Computed values

trigonal PtIr2 intermetallic (P-3m1) / DFT (PBEsol) / lowest optical phonon at the zone centre (negative if imaginary): 77.72 cm⁻¹ / mean linear thermal expansion coefficient at 300 K: 6.718 10⁻⁶/K / thermal expansion coefficient across the c axis at 300 K: 6.761 10⁻⁶/K / thermal expansion coefficient along the c axis at 300 K: 6.631 10⁻⁶/K / mean Grüneisen parameter at 300 K: 2.475 / heat capacity at constant pressure at 300 K: 75.48 J/(mol K)
Co2Al9 with 1/4 of the Co sublattice occupied by Fe and 2/18 of the Al sublattice by Pb / DFT (r2SCAN) (remark: it fails the test of stability) / volume change on forming from the elements: -3.99 % / heat of formation: -0.129 eV/atom / energy above competing phases: 0.12 eV/atom
PbPdF4 (I4/mcm) / DFT (r2SCAN) / vibrational entropy (50 K): 25.2 J/(mol K) / vibrational entropy (100 K): 68.4 J/(mol K) / vibrational entropy (200 K): 138.0 J/(mol K) / vibrational entropy (298 K): 188.4 J/(mol K) / vibrational entropy (600 K): 286.2 J/(mol K) / vibrational entropy (1000 K): 361.2 J/(mol K)
trigonal Sr3Ga3Ge2NbO14 (P321) / DFT (r2SCAN) / isochoric heat capacity (50 K): 83 J/(mol K) / isochoric heat capacity (100 K): 205 J/(mol K) / isochoric heat capacity (200 K): 352 J/(mol K) / isochoric heat capacity (298 K): 435 J/(mol K) / isochoric heat capacity (600 K): 529 J/(mol K) / isochoric heat capacity (1000 K): 557 J/(mol K)
tetragonal SrLaNiO4 (strontium lanthanum nickel oxide) (I4mm) / PBEsol+DMFT / electronic heat capacity coefficient γ: 8.715 mJ/(mol K²)
trigonal Ta3W4Mo2 intermetallic (P-3m1) / DFT (r2SCAN) / energy above hull: 70 meV/atom / cohesive energy: 7.52 eV/atom / states at Fermi level: 0.40 per eV per atom / unenhanced Sommerfeld coefficient: 8.55 mJ/(mol K²) / density: 16.54 g/cm³ / formation energy with spin-orbit coupling: -0.077 eV/atom
tetragonal NiGaS2 (nickel gallium sulfide) (P-4m2) / DFT (r2SCAN) / energy above hull: 47 meV/atom / cohesive energy: 3.97 eV/atom / states at Fermi level: 0.23 per eV per atom / unenhanced Sommerfeld coefficient: 2.16 mJ/(mol K²) / density: 4.46 g/cm³
orthorhombic Y3MgC3 (yttrium magnesium carbide) (Pmma) / r2SCAN+rVV10 / energy above hull: 0.0 meV/atom / cohesive energy: 5.84 eV/atom / states at Fermi level: 0.28 per eV per atom / unenhanced Sommerfeld coefficient: 4.62 mJ/(mol K²) / density: 4.07 g/cm³
rhombohedral magnesium metagermanate (MgGeO3) (R32) / DFT (r2SCAN) / lowest optical phonon at the zone centre (negative if imaginary): 221.8 cm⁻¹ / mean linear thermal expansion coefficient at 300 K: 6.725 10⁻⁶/K / mean Grüneisen parameter at 300 K: 1.326 / heat capacity at constant pressure at 300 K: 88.10 J/(mol K) / entropy at 298.15 K: 67.00 J/(mol K); vs experimental value: MgGeO3 (R-3): linear thermal expansion coefficient = 7.77 10⁻⁶/K (333 K, X-ray powder diffraction); MgGeO3 (phase not stated): standard entropy = 70.5 J/(mol K) (298 K)
IrRh2Zn (Cmmm) / PBEsol+DMFT / electronic heat capacity coefficient γ: 8.764 mJ/(mol K²)
monoclinic Sr2AuZn2 intermetallic (C2/m) / DFT (r2SCAN) / energy above hull: 26 meV/atom / cohesive energy: 2.44 eV/atom / states at Fermi level: 0.58 per eV per atom / unenhanced Sommerfeld coefficient: 6.85 mJ/(mol K²) / density: 6.07 g/cm³ / formation energy with spin-orbit coupling: -0.458 eV/atom
FeNi2Al4 (R-3m) / DFT (r2SCAN) / energy above hull: 19 meV/atom / cohesive energy: 4.56 eV/atom / states at Fermi level: 0.25 per eV per atom / unenhanced Sommerfeld coefficient: 4.06 mJ/(mol K²) / density: 5.08 g/cm³
tetragonal Nb3Se2 (niobium selenide) (I4/mmm) / r2SCAN+rVV10, quasi-harmonic to first order, at constant pressure, with the electrons' part, if any / heat capacity at constant pressure at 300 K by r2SCAN: 119.5 J/(mol K)
hexagonal TaTiPtAl3 intermetallic (P63mc) / PBEsol+DMFT / electronic heat capacity coefficient γ: 12.456 mJ/(mol K²)
tetragonal LaY3Cu2 intermetallic (P4/mmm) / DFT (r2SCAN) / energy above hull: 37 meV/atom / cohesive energy: 4.14 eV/atom / states at Fermi level: 0.95 per eV per atom / unenhanced Sommerfeld coefficient: 13.44 mJ/(mol K²) / density: 5.75 g/cm³
tetragonal ordered Cd0.25Hg0.75Te (I-42m) / DFT (PBEsol) / lowest optical phonon at the zone centre (negative if imaginary): 21.67 cm⁻¹ / mean linear thermal expansion coefficient at 300 K: 4.852 10⁻⁶/K / mean Grüneisen parameter at 300 K: 0.517 / heat capacity at constant pressure at 300 K: 49.04 J/(mol K) / entropy at 298.15 K: 103.88 J/(mol K)
hexagonal PtCu intermetallic (P-6m2) / DFT (r2SCAN) / energy above hull: 23 meV/atom / cohesive energy: 4.95 eV/atom / states at Fermi level: 0.39 per eV per atom / unenhanced Sommerfeld coefficient: 1.84 mJ/(mol K²) / density: 15.72 g/cm³ / formation energy with spin-orbit coupling: -0.153 eV/atom; vs experimental value: PtCu (Fm-3m): Sommerfeld coefficient = 1.65 mJ/(mol K²) (disordered); PtCu (hongshiite, R-3m): density = 15.63 g/cm³
monoclinic CoPd2Se4 (cobalt palladium selenide) (C2/m) / DFT (r2SCAN) / energy above hull: 95 meV/atom / cohesive energy: 3.56 eV/atom / states at Fermi level: 0.43 per eV per atom / unenhanced Sommerfeld coefficient: 7.07 mJ/(mol K²) / density: 7.61 g/cm³
Ta4Fe2N (Fd-3m) / DFT (r2SCAN) / vibrational entropy (50 K): 14.0 J/(mol K) / vibrational entropy (100 K): 59.5 J/(mol K) / vibrational entropy (200 K): 140.7 J/(mol K) / vibrational entropy (298 K): 199.5 J/(mol K) / vibrational entropy (600 K): 313.6 J/(mol K) / vibrational entropy (1000 K): 401.1 J/(mol K)
tetragonal Sc2CoAl8 intermetallic (P4/mmm) / PBEsol+DMFT / electronic heat capacity coefficient γ: 10.03 mJ/(mol K²)
RhSn2 (Fm-3m) / DFT (PBEsol) / lowest optical phonon at the zone centre (negative if imaginary): 143.9 cm⁻¹ / mean linear thermal expansion coefficient at 300 K: 11.09 10⁻⁶/K / mean Grüneisen parameter at 300 K: 1.994 / heat capacity at constant pressure at 300 K: 74.58 J/(mol K) / entropy at 298.15 K: 117.57 J/(mol K)
HfNbC2 (R-3m) / r2SCAN, harmonic, at constant volume / harmonic heat capacity at 298 K by r2SCAN: 74.4 J/(mol K)
orthorhombic K2TiF5 (potassium titanium fluoride) (Pnma) / r2SCAN+U / vibrational entropy (50 K): 22.4 J/(mol K) / vibrational entropy (100 K): 75.2 J/(mol K) / vibrational entropy (200 K): 166.4 J/(mol K) / vibrational entropy (298 K): 232.8 J/(mol K) / vibrational entropy (600 K): 362.4 J/(mol K) / vibrational entropy (1000 K): 462.4 J/(mol K)
orthorhombic La6YIn5 intermetallic (Cmmm) / DFT (r2SCAN) / energy above hull: 71 meV/atom / cohesive energy: 3.83 eV/atom / states at Fermi level: 0.72 per eV per atom / unenhanced Sommerfeld coefficient: 20.4 mJ/(mol K²) / density: 6.54 g/cm³
rhombohedral Sn4(PO4)3 (R3c) / DFT (r2SCAN) / energy above hull: 109 meV/atom / cohesive energy: 4.94 eV/atom / states at Fermi level: 0.37 per eV per atom / unenhanced Sommerfeld coefficient: 16.7 mJ/(mol K²) / density: 3.87 g/cm³ / formation energy with spin-orbit coupling: -1.923 eV/atom
monoclinic Hf3Ni7Si4 (hafnium nickel silicide) (C2/m) / DFT (r2SCAN) / energy above hull: 53 meV/atom / cohesive energy: 5.77 eV/atom / states at Fermi level: 0.62 per eV per atom / unenhanced Sommerfeld coefficient: 20.3 mJ/(mol K²) / density: 9.64 g/cm³ / formation energy with spin-orbit coupling: -0.750 eV/atom
orthorhombic MgRuAl4 intermetallic (Pmma) / DFT (r2SCAN) / energy above hull: 56 meV/atom / cohesive energy: 4.08 eV/atom / states at Fermi level: 0.26 per eV per atom / unenhanced Sommerfeld coefficient: 3.60 mJ/(mol K²) / density: 3.96 g/cm³
trigonal Ti3TaIn2N2 (titanium tantalum indium nitride) (P3m1) / PBEsol+DMFT at 600 K with a fixed double counting / magnetic ions' share of the states at the poorer edge of the gap by DMFT, taken as 0 if there is no gap or a wide band sets it: 0.00 % / electronic heat capacity coefficient by DMFT: 12.24 mJ/(mol K²)
cubic RuRhP (ruthenium rhodium phosphide) (F-43m) / DFT (r2SCAN) / lowest optical phonon at the zone centre (negative if imaginary): 212.8 cm⁻¹ / mean linear thermal expansion coefficient at 300 K: 7.524 10⁻⁶/K / mean Grüneisen parameter at 300 K: 2.087 / heat capacity at constant pressure at 300 K: 70.02 J/(mol K) / entropy at 298.15 K: 83.43 J/(mol K)
monoclinic Sr2TbRuO6 (strontium terbium ruthenium oxide) (P21/c) / DFT (r2SCAN) / isochoric heat capacity (50 K): 41 J/(mol K) / isochoric heat capacity (100 K): 100 J/(mol K) / isochoric heat capacity (200 K): 170 J/(mol K) / isochoric heat capacity (298 K): 203 J/(mol K) / isochoric heat capacity (600 K): 236 J/(mol K) / isochoric heat capacity (1000 K): 244 J/(mol K)
orthorhombic ordered Mg0.5Cd0.5Te (Pmc21) / r2SCAN+rVV10 / vibrational entropy (50 K): 17.6 J/(mol K) / vibrational entropy (100 K): 38.2 J/(mol K) / vibrational entropy (200 K): 67.0 J/(mol K) / vibrational entropy (298 K): 85.6 J/(mol K) / vibrational entropy (600 K): 119.6 J/(mol K) / vibrational entropy (1000 K): 145.0 J/(mol K)
hexagonal CaRh6Sb3As (P-6m2) / DFT (r2SCAN) / energy above hull: 23 meV/atom / cohesive energy: 4.73 eV/atom / states at Fermi level: 0.54 per eV per atom / unenhanced Sommerfeld coefficient: 14.0 mJ/(mol K²) / density: 9.53 g/cm³ / formation energy with spin-orbit coupling: -0.615 eV/atom